Simulation summary

When Bi2CuIrO8 (Cmmm) is calculated with r2SCAN meta-GGA, the vibrational entropy (50 K) is 24 J/(mol K), the vibrational entropy (100 K) is 78 J/(mol K), the vibrational entropy (200 K) is 185 J/(mol K), the vibrational entropy (298 K) is 272 J/(mol K), the vibrational entropy (600 K) is 458 J/(mol K) and the vibrational entropy (1000 K) is 606 J/(mol K).
When CaLaCu<sub>2</sub> (Fm-3m) is calculated with r2SCAN meta-GGA, the energy above hull is 50 meV/atom, the cohesive energy is 3.55 eV/atom, the states at Fermi level is 0.71 per eV per atom, the unenhanced Sommerfeld coefficient is 6.68 mJ/(mol K²) and the density is 5.52 g/cm³.
When Dy<sub>3</sub>Ru<sub>4</sub>Si<sub>12</sub> (Cmce) is calculated with r2SCAN meta-GGA, the energy above hull is 3 meV/atom, the states at Fermi level is 0.21 per eV per atom, the unenhanced Sommerfeld coefficient is 9.3 mJ/(mol K²) and the density is 6.75 g/cm³.
We ran PBEsol+DMFT on TiCo2NiAl2 (Amm2) and found that its electronic heat capacity coefficient γ is 11.826 mJ/(mol K²).
We ran r2SCAN+rVV10 on Cu<sub>2</sub>GaAlTe<sub>4</sub> (I-4) and found that its isochoric heat capacity (50 K) is 76.8 J/(mol K), its isochoric heat capacity (100 K) is 137.6 J/(mol K), its isochoric heat capacity (200 K) is 178.4 J/(mol K), its isochoric heat capacity (298 K) is 189.6 J/(mol K), its isochoric heat capacity (600 K) is 196.8 J/(mol K) and its isochoric heat capacity (1000 K) is 198.4 J/(mol K).
When Pb-substituted Ni<sub>3</sub>Sn (1 of 6 Sn sites) is calculated with r2SCAN meta-GGA, the volume change on forming from the elements is -15.2 %, the heat of formation is -0.1016 eV/atom and the energy above competing phases is 0.037 eV/atom.
When amorphous As15Ge13Se72 is calculated with r2SCAN+rVV10 (remark: a learned potential made the glass), the vibrational entropy at 300 K is 5.00 k_B per atom and the zero-point energy is 27.0 meV/atom.
We ran r2SCAN meta-GGA on Pd<sub>2</sub>Cu<sub>2</sub>AgAu<sub>2</sub> (C2/m) and found that its energy above hull is 37 meV/atom, its cohesive energy is 3.77 eV/atom, its states at Fermi level is 0.28 per eV per atom, its unenhanced Sommerfeld coefficient is 4.69 mJ/(mol K²), its density is 13.28 g/cm³ and its formation energy with spin-orbit coupling is -0.101 eV/atom.
When Sr<sub>2</sub>MnAs<sub>2</sub> (Ibam) is calculated with r2SCAN+rVV10, the isochoric heat capacity (50 K) is 48.0 J/(mol K), the isochoric heat capacity (100 K) is 91.5 J/(mol K), the isochoric heat capacity (200 K) is 114.5 J/(mol K), the isochoric heat capacity (298 K) is 120.0 J/(mol K), the isochoric heat capacity (600 K) is 123.5 J/(mol K) and the isochoric heat capacity (1000 K) is 124.5 J/(mol K).
We ran PBEsol+DMFT on V4Si3GeS4 (I-42m) and found that its electronic heat capacity coefficient γ is 28.79 mJ/(mol K²).
We ran r2SCAN meta-GGA on Ti<sub>4</sub>CrTc<sub>5</sub> (P4/mmm) and found that its energy above hull is 52 meV/atom, its cohesive energy is 5.77 eV/atom, its states at Fermi level is 0.76 per eV per atom, its unenhanced Sommerfeld coefficient is 17.9 mJ/(mol K²) and its density is 8.46 g/cm³.
When YCrO<sub>4</sub> (I4<sub>1</sub>22) is calculated with r2SCAN+U, the vibrational entropy (50 K) is 6.0 J/(mol K), the vibrational entropy (100 K) is 27.6 J/(mol K), the vibrational entropy (200 K) is 76.8 J/(mol K), the vibrational entropy (298 K) is 117.6 J/(mol K), the vibrational entropy (600 K) is 205.8 J/(mol K) and the vibrational entropy (1000 K) is 277.8 J/(mol K).
When Gd<sub>2</sub>TiO<sub>5</sub> (Pnma) is calculated with a learned potential, harmonic, at constant volume, without any electrons' part, on a structure that the potential relaxed and DFT didn't, the harmonic heat capacity at 298 K by a learned potential is 155.2 J/(mol K).
We ran r2SCAN meta-GGA on SrIr<sub>4</sub>Ge<sub>6</sub> (I-42m) and found that its energy above hull is 10 meV/atom, its cohesive energy is 5.34 eV/atom, its states at Fermi level is 0.16 per eV per atom, its unenhanced Sommerfeld coefficient is 4.2 mJ/(mol K²), its density is 10.77 g/cm³ and its formation energy with spin-orbit coupling is -0.451 eV/atom.
We ran r2SCAN meta-GGA on Ba<sub>4</sub>Sr<sub>3</sub>Ca<sub>2</sub> (C2/m) and found that its energy above hull is 12 meV/atom, its cohesive energy is 1.97 eV/atom, its states at Fermi level is 0.61 per eV per atom, its unenhanced Sommerfeld coefficient is 13.05 mJ/(mol K²) and its density is 2.85 g/cm³.
When Ta<sub>2</sub>V<sub>3</sub>P<sub>2</sub> (C2/m) is calculated with r2SCAN meta-GGA, the energy above hull is 74 meV/atom, the cohesive energy is 6.00 eV/atom, the states at Fermi level is 0.74 per eV per atom, the unenhanced Sommerfeld coefficient is 12.18 mJ/(mol K²), the density is 9.80 g/cm³ and the formation energy with spin-orbit coupling is -0.759 eV/atom.
We ran r2SCAN+rVV10 on Ba<sub>3</sub>SrTe<sub>4</sub> (Cmmm) and found that its vibrational entropy (50 K) is 76.8 J/(mol K), its vibrational entropy (100 K) is 183.2 J/(mol K), its vibrational entropy (200 K) is 312.0 J/(mol K), its vibrational entropy (298 K) is 389.6 J/(mol K), its vibrational entropy (600 K) is 528.0 J/(mol K) and its vibrational entropy (1000 K) is 629.6 J/(mol K).
When hematite (Fe<sub>2</sub>O<sub>3</sub>) is calculated with r2SCAN+U, the vibrational entropy (50 K) is 2.5 J/(mol K), the vibrational entropy (100 K) is 15.0 J/(mol K), the vibrational entropy (200 K) is 51.0 J/(mol K), the vibrational entropy (298 K) is 85.0 J/(mol K), the vibrational entropy (600 K) is 160.0 J/(mol K) and the vibrational entropy (1000 K) is 221.0 J/(mol K). When it is measured, the standard entropy is 21.5 cal/(mol K) (α, 298 K).
We ran r2SCAN meta-GGA on Re<sub>4</sub>Al<sub>11</sub> (P-1) and found that its energy above hull is 0.0 meV/atom, its cohesive energy is 5.02 eV/atom, its states at Fermi level is 0.28 per eV per atom, its unenhanced Sommerfeld coefficient is 9.8 mJ/(mol K²), its density is 7.66 g/cm³ and its formation energy with spin-orbit coupling is -0.349 eV/atom.
When MgMnNi2 (P4/mmm) is calculated with r2SCAN meta-GGA, the energy above hull is 21 meV/atom, the cohesive energy is 3.76 eV/atom, the states at Fermi level is 0.25 per eV per atom, the unenhanced Sommerfeld coefficient is 2.32 mJ/(mol K²) and the density is 6.26 g/cm³.
We ran PBEsol+DMFT on VMoB<sub>2</sub> (Pm) and found that its electronic heat capacity coefficient γ is 5.272 mJ/(mol K²).
We ran r2SCAN meta-GGA on Y<sub>6</sub>ZnIn (I4/mmm) and found that its energy above hull is 54 meV/atom, its cohesive energy is 3.81 eV/atom, its states at Fermi level is 0.51 per eV per atom, its unenhanced Sommerfeld coefficient is 9.60 mJ/(mol K²) and its density is 5.10 g/cm³.
We ran r2SCAN meta-GGA on Rh<sub>6</sub>GeB<sub>3</sub> (P2<sub>1</sub>/m) and found that its energy above hull is 47 meV/atom, its cohesive energy is 5.88 eV/atom, its states at Fermi level is 0.61 per eV per atom, its unenhanced Sommerfeld coefficient is 14.5 mJ/(mol K²) and its density is 9.85 g/cm³.
We ran r2SCAN meta-GGA on BaTi<sub>2</sub>F<sub>10</sub> (C2/c) and found that its vibrational entropy (50 K) is 31 J/(mol K), its vibrational entropy (100 K) is 95 J/(mol K), its vibrational entropy (200 K) is 216 J/(mol K), its vibrational entropy (298 K) is 313 J/(mol K), its vibrational entropy (600 K) is 515 J/(mol K) and its vibrational entropy (1000 K) is 675 J/(mol K).
We ran r2SCAN meta-GGA on non-crystalline Ti<sub>0.7</sub>B<sub>0.3</sub> (remark: a learned potential made the glass) and found that its vibrational entropy at 300 K is 2.68 k_B per atom and its zero-point energy is 56.6 meV/atom.
When Hf2IrCu (P21/m) is calculated with r2SCAN meta-GGA, the energy above hull is 0.0 meV/atom, the cohesive energy is 6.60 eV/atom, the states at Fermi level is 0.47 per eV per atom, the unenhanced Sommerfeld coefficient is 4.40 mJ/(mol K²), the density is 14.54 g/cm³ and the formation energy with spin-orbit coupling is -0.667 eV/atom.
When Zr<sub>6</sub>MnSi<sub>2</sub> (P-62m) is calculated with r2SCAN meta-GGA, the energy above hull is 102 meV/atom, the cohesive energy is 5.67 eV/atom, the states at Fermi level is 0.89 per eV per atom, the unenhanced Sommerfeld coefficient is 18.81 mJ/(mol K²) and the density is 6.14 g/cm³.
We ran r2SCAN+rVV10 on H (Pa-3) (remark: At 298 K the displacement of H is too large for harmonic theory to hold) and found that its isochoric heat capacity (50 K) is 0.65 k_B per atom, its isochoric heat capacity (100 K) is 1.66 k_B per atom, its isochoric heat capacity (200 K) is 2.24 k_B per atom, its isochoric heat capacity (298 K) is 2.38 k_B per atom, its isochoric heat capacity (600 K) is 2.47 k_B per atom and its isochoric heat capacity (1000 K) is 2.53 k_B per atom.
We ran PBEsol+DMFT on L12 TiPt<sub>3</sub> (-2% uniaxial strain along [111]) and found that its electronic heat capacity coefficient γ is 3.164 mJ/(mol K²).
We ran r2SCAN meta-GGA on Cd<sub>2</sub>ZnO<sub>3</sub> (Imm2) and found that its isochoric heat capacity (50 K) is 36.6 J/(mol K), its isochoric heat capacity (100 K) is 64.8 J/(mol K), its isochoric heat capacity (200 K) is 105.6 J/(mol K), its isochoric heat capacity (298 K) is 125.4 J/(mol K), its isochoric heat capacity (600 K) is 142.8 J/(mol K) and its isochoric heat capacity (1000 K) is 147.0 J/(mol K).
When Ag<sub>2</sub>CuF<sub>5</sub> (Pbam) is calculated with r2SCAN meta-GGA, the energy above hull is 31 meV/atom, the cohesive energy is 3.22 eV/atom, the states at Fermi level is 0.51 per eV per atom, the unenhanced Sommerfeld coefficient is 9.52 mJ/(mol K²) and the density is 6.34 g/cm³.
We ran r2SCAN meta-GGA on ilmenite-type MgGeO3 (R-3) and found that its mean linear thermal expansion coefficient at 300 K is 6.854 10⁻⁶/K, its thermal expansion coefficient across the c axis at 300 K is 6.114 10⁻⁶/K, its thermal expansion coefficient along the c axis at 300 K is 8.335 10⁻⁶/K, its mean Grüneisen parameter at 300 K is 1.296, its heat capacity at constant pressure at 300 K is 88.05 J/(mol K) and its entropy at 298.15 K is 67.40 J/(mol K). Experimentally, it has a linear thermal expansion coefficient of 7.77 10⁻⁶/K (333 K, X-ray powder diffraction) and a linear thermal expansion coefficient of 6.84 10⁻⁶/K (in the basal plane, 315 K, X-ray powder diffraction). Experimentally, MgGeO3 (phase not stated) has a standard entropy of 70.5 J/(mol K) (298 K).